We ran hybrid DFT (HSE06) on CsSrCO<sub>3</sub>F (P-6m2, no. 187) ((11-20) plane strained biaxially by -2%) and found that its calculated band gap E<sub>g</sub> is 6.08 eV.
We ran DFT (r2SCAN) on Y2VO4(PO4) (I-4m2) (remark: signs depend on the cell's orientation) and found that its SHG coefficient d<sub>31</sub> is 1.14 pm/V.
We ran DFT (r2SCAN) on LiAlO<sub>2</sub> (lithium aluminate) (I4<sub>1</sub>/amd, no. 141) and found that its electronic part of the relative permittivity (ε<sub>el</sub>) is 3.00, its ε<sub>0</sub> − ε<sub>∞</sub> is 11.3, its refractive index (RI) is 1.73, its birefringence δ is 0.011, its sub-bandgap reflectance is 0.072 and its electronic polarizability α<sub>e</sub> is 2.96 Å³ per formula unit. As measured, LiAlO2 (phase not stated) has a refractive index of 1.6038 (at 589 nm, least principal value).
When LiFe(AsO<sub>4</sub>)(OH) (P-1, no. 2) is calculated with r²SCAN+U, the elastic stiffness constant C<sub>24</sub> is -6.1 GPa, the elastic stiffness constant C<sub>25</sub> is -3.1 GPa, the elastic stiffness constant C<sub>26</sub> is -1.3 GPa, the elastic stiffness constant C<sub>34</sub> is 4.3 GPa, the elastic stiffness constant C<sub>35</sub> is 8.8 GPa and the elastic stiffness constant C<sub>36</sub> is 1.5 GPa.
When Ti<sub>4</sub>IrZn intermetallic (C2/m, no. 12) is calculated with DFT (r2SCAN), the electric field gradient (EFG) V<sub>zz</sub> at zinc nuclei is 3.25 ×10²¹ V/m², the quadrupole asymmetry parameter for zinc is 0.69, the magnitude of e²qQ/h at the Zn site is 9.58 MHz and the maximum zinc nuclear quadrupole resonance (NQR) frequency is 2.67 MHz.
When iron cobalt silicide (Fe<sub>3</sub>Co<sub>4</sub>Si) (I4/mmm, no. 139) is calculated with DFT (PBEsol), the elastic stiffness constant C<sub>13</sub> is 202.5 GPa, the elastic stiffness constant C<sub>33</sub> is 288.4 GPa, the elastic stiffness constant C<sub>44</sub> is 157.7 GPa, the maximum spin magnetic moment on a single atom is 2.726 Bohr magnetons, the ν<sub>H</sub> is 0.315 and the longitudinal wave speed c<sub>L</sub> in a polycrystal is 6.417 km s⁻¹.
When Sr<sub>2</sub>Pd<sub>2</sub>Ag intermetallic (C2/c, no. 15) is calculated with DFT (r2SCAN), the calculated band gap E<sub>g</sub> is 0.00 eV.
When lanthanum nickel gold germanide (LaNiAuGe<sub>2</sub>) (P4/nmm, no. 129) is calculated with DFT (r2SCAN), the compression modulus is 115 GPa.
We ran r²SCAN0 on barium vanadium oxide (Ba<sub>3</sub>V<sub>4</sub>O<sub>13</sub>) (C2/c, no. 15) and found that its static k value is 9.3. In experiments on Ba3V4O13 (C2/c), the static permittivity is 9.6 (polycrystal, microwave dielectric measurement).
When TaMn2B4 (Immm) is calculated with DFT (r2SCAN), the net spin moment is 0.66 μ_B/atom.
We ran PET-MAD-S 1.6 (machine-learned potential) on Lu3GaC2F4 (Cm) and found that its lowest optical phonon frequency at Γ (imaginary shown as negative) is -68.37 cm^-1.
When C<sub>18</sub>H<sub>32</sub>N<sub>8</sub>O<sub>2</sub> (P-1, no. 2) is calculated with r²SCAN+rVV10 shifted to the HSE06 gap, the static index of refraction (electronic only) is 1.68, the electronic part of the relative permittivity (ε<sub>el</sub>) is 2.81, the refractive index n (λ = 589 nm) is 1.71, the long-wavelength birefringence is 0.244, the birefringence at 589 nm is 0.284 and the ν<sub>d</sub> is 24.